| Formula | Space group | Functional | Remark | Result | experimental value |
|---|---|---|---|---|---|
| Cs₃F₇Mn | P4/mbm | HSEsol | the magnetic order is undecided | highest magnetic moment on any atom 2.49 Bohr magnetons; magnetization 0.16 T; lowest energy among non-FM spin configurations, referenced to FM 0.0 meV per magnetic atom | - |
| AsKO₅Tc | Pna2₁ | r²SCAN | - | highest magnetic moment on any atom 1.50 Bohr magnetons; magnetization 0.00 T; lowest energy among non-FM spin configurations, referenced to FM -172 meV per magnetic atom | - |
| cubic Laves phase GdRh₂ | - | r²SCAN | - | highest magnetic moment on any atom 7.13 Bohr magnetons; magnetization 1.54 T; magnitude of the spin polarisation P at the Fermi energy 5 %; lowest energy among non-FM spin configurations, referenced to FM 17 meV per magnetic atom | net moment 2.33 μB/atom (roughly, by magnetic measurements) |
| AgAsInO₅ | P1̄ | r2SCAN+rVV10 | - | highest magnetic moment on any atom 0.43 Bohr magnetons; magnetization 0.00 T; lowest energy among non-FM spin configurations, referenced to FM -13 meV per magnetic atom | - |
| CaMnN₃Ti | C2/c | r²SCAN | - | highest magnetic moment on any atom 2.95 Bohr magnetons; magnetization 0.00 T; lowest energy among non-FM spin configurations, referenced to FM -170 meV per magnetic atom | - |
| O₅VZn₃ | P1̄ | r2SCAN+U | - | highest magnetic moment on any atom 0.72 Bohr magnetons; magnetization 0.00 T; lowest energy among non-FM spin configurations, referenced to FM -1 meV per magnetic atom | - |
| AlCaCrO₄ | Pnma | r²SCAN | - | highest magnetic moment on any atom 2.38 Bohr magnetons; magnetization 0.00 T; lowest energy among non-FM spin configurations, referenced to FM -36 meV per magnetic atom | - |
| pyrochlore cadmium osmate | - | r²SCAN | - | highest magnetic moment on any atom 1.07 Bohr magnetons; magnetization 0.00 T; lowest energy among non-FM spin configurations, referenced to FM -218 meV per magnetic atom | ordered moment 0.59 μB (for Os, by neutron diffraction) |
| Sc2Fe3Si | P63/mmc | r²SCAN | - | highest magnetic moment on any atom 2.37 Bohr magnetons; magnetization 0.00 T; magnitude of the spin polarisation P at the Fermi energy 0.00 %; lowest energy among non-FM spin configurations, referenced to FM -53 meV per magnetic atom | - |
| HfMn₄Mo | F4̄3m | r²SCAN | - | highest magnetic moment on any atom 3.11 Bohr magnetons; magnetization 0.00 T; magnitude of the spin polarisation P at the Fermi energy 0.00 % | - |
| Fe₄O₇Pb | P2₁/m | HSE | - | highest magnetic moment on any atom 3.97 Bohr magnetons; magnetization 0.00 T; lowest energy among non-FM spin configurations, referenced to FM -261 meV per magnetic atom | - |
| AlBiNi₂O₆ | Pbcm | r2SCAN+U+rVV10 | - | highest magnetic moment on any atom 1.23 Bohr magnetons; magnetization 0.00 T; magnitude of the spin polarisation P at the Fermi energy 0.00 %; lowest energy among non-FM spin configurations, referenced to FM -13 meV per magnetic atom | - |
| NdO₅Ru₂ | C2/c | r²SCAN | 4f moments left out | highest magnetic moment on any atom 0.31 Bohr magnetons; magnetization 0.00 T; magnitude of the spin polarisation P at the Fermi energy 0.00 %; lowest energy among non-FM spin configurations, referenced to FM -9 meV per magnetic atom | - |
| HoCo4Ni | P-6m2 | r²SCAN | 4f moments left out | highest magnetic moment on any atom 1.85 Bohr magnetons; magnetization 0.97 T; magnitude of the spin polarisation P at the Fermi energy 58 %; lowest energy among non-FM spin configurations, referenced to FM 71 meV per magnetic atom | - |
| SnV₂ | I4/mmm | r²SCAN | - | highest magnetic moment on any atom 1.61 Bohr magnetons; magnetization 0.00 T; magnitude of the spin polarisation P at the Fermi energy 0.00 % | - |
| perovskite CdO₃V | - | r²SCAN | the magnetic order is undecided | highest magnetic moment on any atom 0.83 Bohr magnetons; magnetization 0.22 T; magnitude of the spin polarisation P at the Fermi energy 100 %; lowest energy among non-FM spin configurations, referenced to FM 2 meV per magnetic atom | - |